Computed values

alpha-Ba2ZrF8 / r2SCAN meta-GGA / volume 15 Å³ per atom
PdCuAuZn (space group #216) / r2SCAN meta-GGA / volume 14 Å³ per atom
reidite (ZrSiO4) (space group I41/a), at 8 GPa / DFT (PBEsol) / volume 9 Å³ per atom [lab value: ZrSiO4 (I41/a) at ambient pressure: volume 9.81 Å³/atom (diffraction)]
Zn2Ta3NbN8 (space group #166) / mBEEF / volume 12 Å³ per atom
Nb5RuGe2 (space group P-4m2) / MACE-MPA-0 (machine-learned potential) / volume 17 Å³ per atom
Ba2La3Ti3NbO15 (space group #158) / r2SCAN meta-GGA / volume 13 Å³ per atom
LiPdPb (space group P63/mmc) / r2SCAN meta-GGA / volume 19 Å³ per atom
ThAgSn (space group #194) / r2SCAN meta-GGA / volume 25 Å³ per atom
TiSi2C3 (space group #156) / PET-OMAD-S+D3(BJ) (machine-learned potential) / volume 11 Å³ per atom
Pd13Sn2 (space group #2) / r2SCAN meta-GGA / volume 15 Å³ per atom
V3AsN (space group #63) / r2SCAN meta-GGA / volume 12 Å³ per atom
NbNiRhZn (space group F-43m) / r2SCAN meta-GGA / volume 14 Å³ per atom
InB4N5 (space group #44) / PET-MAD-S 1.6 (machine-learned potential) / volume 7 Å³ per atom
ZnSnSSe (space group Cm) / DFT (PBEsol) / volume 26 Å³ per atom
Ag3Te6BrCl2 (space group #1) / DFT (PBEsol) / volume 28 Å³ per atom
zinc-blende HgS, under uniaxial strain of -1.2% in the [111] direction / r2SCAN meta-GGA / volume 26 Å³ per atom [lab value: unstrained HgS (F-43m): volume 25.05 Å³/atom (diffraction)]
V2WP3 (space group #26) / r2SCAN meta-GGA / volume 14 Å³ per atom
Mg2Al4Si5O18 (space group #1) / r2SCAN meta-GGA / volume 13 Å³ per atom [lab value: Mg2Al4Si5O18 (Cccm): volume 13.37 Å³/atom (diffraction)]
MgRhN (space group #131) / HISS / volume 13 Å³ per atom
CsAuS (space group Cmcm) / r2SCAN meta-GGA / volume 34 Å³ per atom
SrCoN (space group #131) / r2SCAN meta-GGA / volume 17 Å³ per atom
SnN3Cl (space group P21/m) / r2SCAN meta-GGA / volume 17 Å³ per atom
Y4FeIn (space group C2/c) / r2SCAN meta-GGA / volume 28 Å³ per atom
TiGe2 (space group #139) / PET-OMat-S (machine-learned potential) / volume 16 Å³ per atom [lab value: TiGe2 (Fddd): volume 15.97 Å³/atom (diffraction)]
ordered PtTe0.5Se0.5 (space group #187) / DFT (PBEsol) / volume 20 Å³ per atom
NbRhPdPt (space group #119) / r2SCAN meta-GGA / volume 15 Å³ per atom
SrCaBr2 (space group R-3m), -1.5% uniaxial strain along [1-100] / HSE06 hybrid DFT / volume 44 Å³ per atom
TaAu3Zn2 (space group #123) / r2SCAN meta-GGA / volume 16 Å³ per atom
TaVNi6 (space group Cmmm), +3% uniaxial strain along [100] / HSE06 hybrid DFT / volume 12 Å³ per atom
Na2ScNpS4 (space group #10) / r2SCAN meta-GGA / volume 22 Å³ per atom
h-BN / rev-vdW-DF2 / volume 9 Å³ per atom [lab value: volume 9.04 Å³/atom (diffraction)]
PdPtIn3Ga (space group #28), 2/2 superlattice / PET-MAD-S 1.6 (machine-learned potential) / volume 21 Å³ per atom